{"formula": "HfTi2V", "sg": "P4/mmm", "xc": "r²SCAN", "λ_dip (reflectance) [nm]": 480, "reflectivity at the dip wavelength [%]": 46}
{"formula": "triclinic C₁₀H₁₃O₁₁Pr", "sg": "P1̄", "case": "(010) surface, terminated by 2 H (out of H₃O) over HO (out of H₃O) and CH₃", "xc": "r²SCAN+rVV10", "remark": "4f levels left out", "cleavage energy [meV Å⁻²]": 25.6, "mean of the two principal surface stresses (tension positive) [N/m]": -0.1}
{"formula": "cubic Sc₂GeSe₄", "sg": "Fd3̄m", "case": "Zr_Sc defect, defect formation energy minimized over growth conditions", "xc": "r²SCAN+rVV10 with HSE06 band edges", "remark": "further charges may be stable", "formation energy for E_F in the middle of the band gap [eV]": 0.81}
{"formula": "TaVSi2As2", "sg": "P4mm", "case": "+3.6% biaxial strain in the (110) plane", "xc": "PET-OMAD-S (machine-learned potential)", "volume [Å³ per atom]": 15.9}
{"formula": "tetragonal samarium arsenate", "sg": "I4₁/a", "xc": "r²SCAN", "remark": "4f levels left out", "pressure coefficient of the band gap dE_g/dP [meV/GPa]": 39.6, "calculated ∂E_g/∂(ln V) [eV]": -6.13, "calculated volume deformation potential of the minimum direct band gap [eV]": -6.13, "inverse volume compressibility [GPa]": 155}
{"formula": "orthorhombic W₂O₁₁P₂", "sg": "Pnma", "case": "Oᵢ defect", "xc": "r²SCAN with HSE06 band edges", "unpaired-spin count for q = +2": 2, "unpaired-spin count for q = +1": 1, "unpaired-spin count for q = 0": 0.00, "unpaired-spin count for q = -2": 0.00}
{"formula": "trigonal Cu₂PbSiS₄", "sg": "P3₂21", "xc": "the study of doping limits (r²SCAN+rVV10, against HSE06's band edges)", "n-type doping limit below the conduction band minimum [eV]": 1.298, "p-type Fermi level limit above E_v [eV]": 0.35}
{"formula": "NbPdZn2", "sg": "P4/mmm", "xc": "PET-MAD-S 1.6 (machine-learned potential)", "ΔE_f [eV per atom]": -0.31}
{"formula": "orthorhombic Zn₂CuBa", "sg": "Cmcm", "xc": "r²SCAN", "ΔE_f [eV per atom]": -0.19}
{"formula": "rhombohedral Pd₄Mo", "sg": "R3̄m", "case": "-0.75% isotropic strain within the (0001) plane", "xc": "PBEsol", "remark": "without LO-TO splitting", "top zone-centre optical mode [1/cm]": 246}
{"formula": "orthorhombic Ni₂O₅P", "sg": "Pnma", "case": "double counting: following, bands: pbesol, kelvin: 600", "xc": "PBEsol+DMFT at 600 K with no U on the anions, paramagnetic", "calculated paramagnetic-phase band gap from dynamical mean-field theory [eV]": 0.0, "maximum persistent local magnetic moment along one axis in the paramagnetic state (DMFT) [μ_B]": 1.54, "highest DMFT-calculated instantaneous local moment along the quantization axis [μ_B]": 1.711}
{"formula": "Ti4N3", "sg": "Cmmm", "xc": "r²SCAN", "B_0 [GPa]": 240}
{"formula": "monoclinic ammonium metaarsenite", "sg": "P2₁/c", "case": "valence-band holes", "xc": "r²SCAN with spin–orbit coupling", "S at carrier concentration 1e+18 cm⁻³ and T = 300 K [μV/K]": 688, "S at carrier concentration 1e+19 cm⁻³ and T = 300 K [μV/K]": 490, "S at carrier concentration 1e+20 cm⁻³ and T = 300 K [μV/K]": 295, "S at carrier concentration 1e+21 cm⁻³ and T = 300 K [μV/K]": 118}
{"formula": "Ra3Np2N6", "sg": "I4/mmm", "xc": "r²SCAN", "calculated E_g [eV]": 0.00}
{"formula": "cubic Cr₄SiSe₈", "sg": "F4̄3m", "xc": "r²SCAN", "fraction of the positive contribution to thermal expansion canceled by modes with negative Grüneisen parameters at 300 K (r2SCAN) [%]": 0.00, "mean linear thermal expansion coefficient at 300 K within the full quasi-harmonic approximation (r2SCAN) [×10⁻⁶ K⁻¹]": 11.0}
{"formula": "Ba3BP3O12", "sg": "Ibca", "xc": "r²SCAN", "stiffness matrix element C11 [GPa]": 116, "stiffness matrix element C12 [GPa]": 35.1, "stiffness matrix element C13 [GPa]": 37.1, "stiffness matrix element C22 [GPa]": 143, "stiffness matrix element C23 [GPa]": 41.8, "stiffness matrix element C33 [GPa]": 110}
{"formula": "tetragonal PtNi₃Fe₂", "sg": "P4/mmm", "xc": "r²SCAN", "lowest Γ-point phonon frequency excluding acoustic modes (imaginary reported as negative) [1/cm]": 79.93}
{"formula": "CaCu5-type Cu₅Gd", "xc": "r²SCAN", "volume [Å³ per atom]": 14.7, "experiment": "volume = 14.96 Å³/atom (diffraction)"}
{"formula": "monoclinic Al₂InN₃", "sg": "Cc", "case": "temp. 300 K", "xc": "r²SCAN", "lattice thermal conductivity along the a axis [W/(m K)]": 64, "κ_lat (b axis) [W/(m K)]": 55, "lattice part of the thermal conductivity along c [W/(m K)]": 65}
{"formula": "CaSnS2", "sg": "P21/m", "case": "electrons", "xc": "r²SCAN with spin–orbit coupling", "remark": "The undoped crystal's own electrons and holes change the coefficient by 10 μV/K or more up to 10¹⁸ per cm³ at 900 K, and the second set's often at heavier doping and lower temperature too. Those values hang on the gap, and on giving electrons and holes the same relaxation time. r2SCAN usually makes a gap too narrow. HSE06 gives these bands a gap of 0.81 eV", "S at carrier concentration 1e+18 cm⁻³ and T = 900 K [μV/K]": -233, "S at carrier concentration 1e+19 cm⁻³ and T = 900 K [μV/K]": -291, "S at carrier concentration 1e+20 cm⁻³ and T = 900 K [μV/K]": -139}
{"formula": "monoclinic Sc₄Si₂C", "sg": "C2/m", "xc": "r²SCAN", "density of electronic states at ε_F [per eV per atom]": 0.42}
{"formula": "hexagonal AlNbZr", "sg": "P6₃/mmc", "xc": "HSEsol", "electronic DOS in a window of about ±0.2 eV centered on the Fermi energy [states/eV per atom]": 0.318, "Hill-averaged shear modulus G_H [GPa]": 78.44, "E_VRH [GPa]": 199.3, "elastic modulus C11 [GPa]": 259.7, "elastic modulus C12 [GPa]": 116.6, "elastic modulus C13 [GPa]": 56.65}
{"formula": "CaYAg2Ga4", "sg": "Amm2", "xc": "r²SCAN", "electric field gradient (EFG) V_zz at calcium nuclei [×10²¹ V/m²]": -0.58, "(V_xx − V_yy)/V_zz at the Ca site": 0.31, "Ca NQCC (absolute value) [MHz]": 0.576, "highest zero-field quadrupole resonance frequency of the Ca nuclei [MHz]": 0.122, "electric field gradient (EFG) V_zz at yttrium nuclei [×10²¹ V/m²]": 1.05, "(V_xx − V_yy)/V_zz at the Y site": 0.87}
{"formula": "TbBi2O4Cl", "sg": "P4/mmm", "case": "at 300 K", "xc": "r²SCAN", "single-grain lattice thermal conductivity κ_l (a axis, 100 nm grain) [W/(m K)]": 7.0, "κ_L ∥ b (within one 100 nm grain) [W/(m K)]": 7.0, "single-grain lattice thermal conductivity κ_l (c axis, 100 nm grain) [W/(m K)]": 0.88}